* Ba7 Mo4 N16 Sr5 (P2₁, #4): r²SCAN energy separation between the two highest valence bands 0.00 eV
* O3 Pd1 Se1 (Pnma, #62): r²SCAN elastic modulus c44 32.8 GPa, elastic modulus c55 16.4 GPa, elastic modulus c66 61.3 GPa
* Co3 Mo1 (P4/mmm, #123): vdW-DF2 enthalpy of formation 0.06 eV atom⁻¹; vs experiment: Co3 Mo1 (P63/mmc): formation enthalpy -0.05493 eV/atom (298 K, solid-electrolyte emf data)
* Ge11 Sn1 (R3, #146), point defect Ge_{Sn}×, Sn-rich limit, 48-atom supercell: GGA-PBEsol formation enthalpy -0.18 eV
* SiC₂N₄(100) (distorted by relaxation) deposited on niobium(100): r2SCAN+rVV10 (remark: this method missed its lab check) out-of-plane ε∞ of the film 2.33
* Co2 Pd1 S12 Ta4 (C2/m, #12): r2SCAN+rVV10 modulus of rigidity 20.8 GPa, modulus of elasticity 54.0 GPa, Poisson's ratio σ 0.30, crystallographic density Dx 6.16 g cm⁻³, modulus of hydrostatic compression 36.2 GPa, universal elastic anisotropy (AU) 11
* Au1 Pt4 Y1 (F-43m, #216): r²SCAN free-carrier plasma frequency 5.32 eV, √⟨v_F²⟩ 6.67 ×10⁵ m/s, ρλ 11.9 ×10⁻¹⁶ Ω m²
* B2 Ba4 N4 O1 (Cmce, #64), (100) facet, top layer Ba, then BN₂: r²SCAN E_surf 0.30 J m-2
* rocksalt LaP (Fm-3m, #225), substitutional vanadium on the La site: r2SCAN+rVV10 with HSE06 band edges (remark: further charges may be stable) number of unpaired electrons in the +2 charge state 0.00, number of unpaired electrons in the +1 charge state 1
* Hf2 Mn1 Ni3 (P6₃/mmc, #194): r²SCAN magnitude of the Mn spin magnetic moment with spin-orbit coupling 3.15 μB, magnitude of the Ni spin magnetic moment with spin-orbit coupling 0.32 μB
* CaBr₂·6H₂O (P321, #150): r2SCAN+rVV10 absolute value of the nuclear quadrupole coupling constant of bromine 52.1 MHz, maximum bromine nuclear quadrupole resonance (NQR) frequency 26.1 MHz
* Cs3 H5 Pd1 (P4/mbm, #127), valence-band holes: HSE06+SOC highest power factor normalised by the relaxation time at 300 K 3.5 ×10¹⁰ W/(m K² s), highest power factor normalised by the relaxation time at 600 K 9.2 ×10¹⁰ W/(m K² s), highest power factor normalised by the relaxation time at 900 K 17 ×10¹⁰ W/(m K² s)
* Ag1 Pt2 Zr1 (I4/mmm, #139): r²SCAN Fermi-level density of states 0.36 per eV per atom
* Nb1 O2 (I4₁/a, #88): r²SCAN hole effective mass in the ab plane 20 mₑ, hole effective mass along [001] 1.5 mₑ
* S4 Si1 Zn2 (I-42m, #121): B3LYP (remark: without LO-TO splitting) ω_max(Γ) 512 1/cm
* CaMnIn2Cl6 (R-3): r2SCAN+SOC anisotropy constant K -0.021 MJ/m³, anisotropy energy E_ani -0.035 meV per magnetic atom
* Ga2 La1 Mg4 (P4₂/mnm, #136): r²SCAN minimum Mg–Ga interatomic distance 2.77 Å, minimum La–Ga interatomic distance 3.34 Å
* platinum disulfide/HfSeS bilayer: r2SCAN+rVV10 with HSE06 band edges conduction-band edge of the top layer above that of the bottom layer 0.454 eV
* C₁₃H₁₉NO (Cc, #9): HSE computed band gap Eg 5.73 eV
* Au1 Np2 Sb4 (P-4m2, #115), Mössbauer hyperfine parameters of 121Sb: r2SCAN+rVV10 site-averaged isomer shift δIS (rel. to InSb) -0.25 mm/s
* Cu4 In6 Y1 (I-42m, #121): r²SCAN (remark: metallic, and in good metals electrons carry most of the heat) K/G 2.27, compressional wave velocity 4.01 km/s, shear wave velocity 2.11 km/s, average sound velocity 2.36 km/s, Debye temperature θD 259 K, minimum lattice thermal conductivity 0.62 W/(m·K)
* rhombohedral BiFeO₃ (R3c, #161), point defect As_{Fe}, substitution level 1/8: PBEsol+DMFT largest paramagnetic-state d-shell local moment at long times 4.706 μB, largest instantaneous d-shell moment m_inst 4.733 μB
* F7 Fe1 Ge1 (Pnna, #52): r2SCAN+U+rVV10 maximum local magnetic moment 4.09 μB, Js 0.00 T, FM stabilisation energy against the most favourable competing order -47 meV per magnetic atom
* F6 Li1 Ti1 Tl1 (P312, #149), +3% equibiaxial strain in (0001), other strain components zero: r²SCAN computed band gap Eg 3.94 eV
* Al1 Mn1 Nd3 S7 (P6₃, #173): r²SCAN per-atom electron population of the occupied Nd(5d) states 1.8, per-atom electron population of the occupied Mn(3d) states 5.3, barycentre of the filled part of the Mn 3d band referenced to the valence band edge Ev -2.68 eV, per-atom electron population of the occupied Al(3p) states 1.6, per-atom electron population of the occupied S(3p) states 4.8, barycentre of the filled part of the S 3p band referenced to the valence band edge Ev -2.65 eV
* Au4 Ga1 Y1 (P2/m, #10): r²SCAN ratio of absorption cross-section to particle volume for a small sphere suspended in water at wavelengths of 400 to 700 nm 20 μm²/μm³, ratio of absorption cross-section to particle volume for a small sphere suspended in water at wavelengths of 700 to 1350 nm 3.0 μm²/μm³
* Cl2 H6 N2 Sr1 (C2/m, #12): r2SCAN+rVV10 shifted to the HSE06 gap lowest photon energy with direct absorption coefficient α_dir ≥ 1 μm⁻¹ 6.44 eV, computed onset energy in excess of the band gap Eg 0.05 eV, lowest photon energy with direct absorption coefficient α_dir ≥ 10 μm⁻¹ 7.43 eV, optical absorption coefficient for vertical transitions at a wavelength of 589 nm 0.00 per μm, photovoltaic efficiency limit of a 0.5 μm film from direct optical transitions 0.0 %
* Ag1 Al1 Mg1 Sc1 (F-43m, #216): r²SCAN imaginary dielectric function ε2 (interband only) at 3 eV 13, imaginary dielectric function ε2 (interband only) at 5 eV 8.1
* Cs1 Ho1 S4 Si1 (P2₁2₁2₁, #19): r2SCAN+rVV10 minimum Si–S interatomic distance 2.10 Å, minimum Ho–S interatomic distance 2.74 Å, minimum Cs–S interatomic distance 3.41 Å
* Al1 Ca1 Cu2 Si1 (Imm2, #44): r²SCAN bulk modulus K 88 GPa
* Ru2 V2 Y1 (I4/mmm, #139): r²SCAN unscreened Drude plasma energy 3.01 eV, minimum unscreened ħω_p over polarizations 2.85 eV, lowest plasmon frequency 12.96 eV, αs (opaque sample) 45 %, T_vis of a 10 nm film 21 %, hyperbolic window width 0.00 eV
* La3 Ni2 Pd1 Sn3 (P-62m, #189): r²SCAN L* 78, CIELAB red-green coordinate a* 1, b* value 0.00, C* value in CIELAB color space 1